| Formula | Space group | Case | Method | Remark | Result | observed |
|---|---|---|---|---|---|---|
| gallium arsenide | - | vacancy-assisted diffusion of substitutional Ti on Ga sites, q=-2 | HSE06 hybrid DFT | - | energy barrier for three-dimensional migration 1.87 eV; highest TS energy among impurity hops 0.81 eV | - |
| monoclinic CuInHfS₃ | P2₁/m | - | r2SCAN meta-GGA | - | occupation n_3d per Cu atom 9.7; mean energy of the filled copper 3d states measured from the valence band edge -2.45 eV; occupation n_5s per In atom 1.9; mean energy of the filled indium 5s states measured from the valence band edge -3.25 eV; occupation n_5p per In atom 0.9; occupation n_5d per Hf atom 2.7 | - |
| tetragonal SrCaLa₂Pt | P4/mmm | - | r2SCAN meta-GGA | - | density of states at the Fermi level 1.00 per eV per atom | - |
| monoclinic ScTa₂NbC₄ | P2/m | - | r2SCAN meta-GGA | - | interband imaginary permittivity ε″ at 0.5 eV 58; interband imaginary permittivity ε″ at 0.75 eV 19; interband imaginary permittivity ε″ at 1 eV 11; interband imaginary permittivity ε″ at 1.25 eV 8.9; interband imaginary permittivity ε″ at 1.5 eV 7.3; interband imaginary permittivity ε″ at 2 eV 6.9 | - |
| monoclinic rubidium copper trichloride | C2/c | - | DFT-LDA | - | maximum spin magnetic moment on a single atom 0.466 μB | - |
| YRuZn | Pnma | - | r2SCAN meta-GGA | - | E_form -0.32 eV per atom | - |
| tetragonal NiPd₄Pt₄ | I4/mmm | - | r2SCAN meta-GGA | - | site-resolved magnetic moment (Ni) 1.14 μB; site-resolved magnetic moment (Pd) 0.37 μB; site-resolved magnetic moment (Pt) 0.47 μB | - |
| orthorhombic InAsS₃ | Pnma | - | r²SCAN+rVV10 | - | calculated lowest direct bandgap 1.15 eV | - |
| TaSi₂/Si(110) stack, with Hf segregation | - | - | r2SCAN meta-GGA | - | γ_int 1.11 J/m² | - |
| KPuCl5 | C2/c | - | r²SCAN+rVV10 | - | magnetic moment per atom 0.57 Bohr magnetons per atom | - |
| tetragonal Au₂Ag | I4/mmm | substitutional Cd on the Ag site, sublattice concentration 1/9 | HSE06 hybrid DFT | - | N(E) within ~0.4 eV of EF 0.248 states/eV per atom | - |
| Sn2ZrS2Se4 | P-3m1 | - | r²SCAN+rVV10 | without LO-TO splitting | highest-frequency Γ mode without LO–TO splitting 321 cm⁻¹ | - |
| L10 iron platinum | P4/mmm | +3% [100] uniaxial strain, lateral dimensions fixed | HSE12s | - | magnetic moment per atom 1.92 Bohr magnetons per atom | unstrained FePt (P4/mmm): net moment = 1.7 μB/atom |
| tetragonal CaNiPdAs₂ | I-4m2 | - | HSE06 hybrid DFT | - | calculated bandgap 0.00 eV | - |
| Pmn2₁ Cu₂MgSiS₄(010)/F-43m BeSe(111)A interface | - | - | r²SCAN+rVV10 | - | work of separation (WoS) 0.604 J/m²; shortest film–substrate distance 2.18 Å; interface dipole Δ -0.134 eV | - |
| tetragonal CuIn₃Sb₂Te₂ | P-4m2 | - | a fit to the RPA's screening (on r²SCAN's bands) | - | inverse screening length 1.12 Å⁻¹ | - |